First-principles data

Q: What does RPBE give for HoAu2 (No. 139)?
A: The volume is 21.6 Å³/atom.
Experimentally, it has a volume of 20.15 Å³/atom (diffraction).

Q: What does PET-OMAD-S (machine-learned potential) give for Rb2SiH6 (No. 225)?
A: The volume is 14.2 Å³/atom.

Q: What does r²SCAN+rVV10 give for Cs2(N3)I (No. 127)?
A: The volume is 29.2 Å³/atom.

Task: estimate the PET-MAD-S 1.6 (machine-learned potential) result for YZrZnCd (No. 139).
Answer: volume 22.1 Å³/atom

Q: What does DFT-r2SCAN give for Sc2CuSe (No. 63)?
A: The volume is 19.1 Å³/atom.

Q: What does DFT (LDA) give for MnPd2PtNi4 (No. 123)?
A: The volume is 12.0 Å³/atom.

Q: What does r²SCAN+SOC give for Zn2CdAl2 (No. 139)?
A: The volume is 18.0 Å³/atom.

Task: estimate the DFT-PBEsol result for In2Al3N3P2 (No. 160).
Answer: volume 15.8 Å³/atom

Q: What does r²SCAN+rVV10 give for Y4RuCl4 (No. 15)?
A: The volume is 25.9 Å³/atom.

Task: estimate the HSE06+D3(BJ) result for La2Y2TeSe3At4 (No. 8).
Answer: volume 35.8 Å³/atom

Task: estimate the DFT-r2SCAN result for Nb4MoO13 (No. 25).
Answer: volume 14.0 Å³/atom

Q: What does MACE-MPA-0 (machine-learned potential) give for CsNbTeO6 (P312)?
A: The volume is 19.5 Å³/atom.

Q: What does r²SCAN+rVV10 give for La2Sn (No. 139)?
A: The volume is 31.4 Å³/atom.

Q: What does DFT-PBEsol give for PbSnO3 (No. 148)?
A: The volume is 16.7 Å³/atom.
Measurements on PbSnO3 (Fd-3m) find a volume of 15.39 Å³/atom (diffraction).

Q: What does PET-MAD-S 1.6 (machine-learned potential) give for YAgAuIn (No. 119)?
A: The volume is 21.1 Å³/atom.

Task: estimate the DFT-r2SCAN result for FeRu2 (No. 139).
Answer: volume 13.1 Å³/atom

Q: What does PET-MAD-S 1.6 (machine-learned potential) give for BaAg2InSn (No. 119)?
A: The volume is 27.3 Å³/atom.

Task: estimate the DFT-r2SCAN result for Li2SnGeS4 (No. 8) ((100) biaxial strain, ε = -0.5%).
Answer: volume 21.5 Å³/atom

Q: What does r²SCAN+D3(BJ) give for Sn5GeAs6 (No. 8)?
A: The volume is 27.2 Å³/atom.

Task: estimate the SevenNet-l3i5 (machine-learned potential) result for LiBa2CuO4 (P4/mmm).
Answer: volume 15.9 Å³/atom

Task: estimate the SOGGA result for Co2PtNi (No. 47).
Answer: volume 11.6 Å³/atom

Q: What does DFT-r2SCAN give for Y3Ir2PdAl3 (P-62m)?
A: The volume is 19.3 Å³/atom.

Q: What does DFT-PBEsol give for P2WO6 (No. 12)?
A: The volume is 14.1 Å³/atom.

Q: What does r²SCAN+rVV10 give for C16H15N (No. 4)?
A: The volume is 9.1 Å³/atom.